We ran r²SCAN on orthorhombic Ca3Al2P4 (space group No. 58) and found that its average electron effective mass is 0.36 m_0.
We ran PBEsol on cubic In6Ga2N (space group No. 225) (in the Sc6Ga2N lattice) (remark: doubtful) and found that its D(E) averaged from about 0.2 eV below to about 0.2 eV above EF is 0.296 states/eV per atom.
We ran r²SCAN with HSE06 band edges on a substitutional Sb impurity at the Sn site in tetragonal Ba4Sn3O10 (space group No. 139) (Wyckoff position 4e (0, 0, 0.14), at the chemical potential limit most favorable to the defect) (remark: further charges may be stable) and found that its formation energy ΔEf with the Fermi level at the center of the bandgap is -1.45 eV.
When bismuth(0001) [R-3m] with a thulium(0001) [P6_3/mmc] overlayer is calculated with r²SCAN+rVV10, the work per unit area to separate the interface into two free surfaces is 1.39 J m⁻², the shortest nearest-neighbour distance across the interface is 2.92 Å and the Φ(Tm) − Φ(Bi) is -0.52 eV.
When cubic Y3Pd20P6 (space group No. 225) is calculated with r²SCAN, the Y 4d projected DOS at the Fermi level (states/eV per Y atom) is 0.50, the Pd 4d projected DOS at the Fermi level (states/eV per Pd atom) is 0.27 and the P 3p projected DOS at the Fermi level (states/eV per P atom) is 0.40.
When tetragonal Sr2MgIn2 (space group No. 127) is calculated with HISS, the computed bandgap energy is 0.0 eV.
When kilchoanite (Ca3Si2O7) (site: Ca1) is calculated with PBEsol ΔSCF, scaled to measurement, the estimated energy of the first Ce³⁺ 4f–5d absorption band is 3.58 eV.
When a self-trapped hole in AgZn3GaS5 (space group P1) is calculated with r²SCAN (remark: no self-trapped carrier was found), the E_trap is 0.00 eV.
When monoclinic Zn2Ni3O8 (space group No. 12) (at T = 600 K) is calculated with r²SCAN+U, the lattice thermal conductivity along the a axis is 5.8 W m⁻¹ K⁻¹, the lattice thermal conductivity along [010] is 8.0 W m⁻¹ K⁻¹ and the κL,c is 9.8 W m⁻¹ K⁻¹.
When tetragonal HfRuRh2B (space group No. 123) is calculated with revTPSS, the D(E) averaged from about 0.2 eV below to about 0.2 eV above EF is 0.568 states/eV per atom.
We ran PBEsol on tetragonal YRu2GaSi (space group No. 107) and found that its electrical resistivity at 300 K is 46 μΩ·cm.
When tetragonal CaRuIrC2 (space group No. 119) is calculated with r²SCAN, the formation energy per atom is 0.1 eV/atom.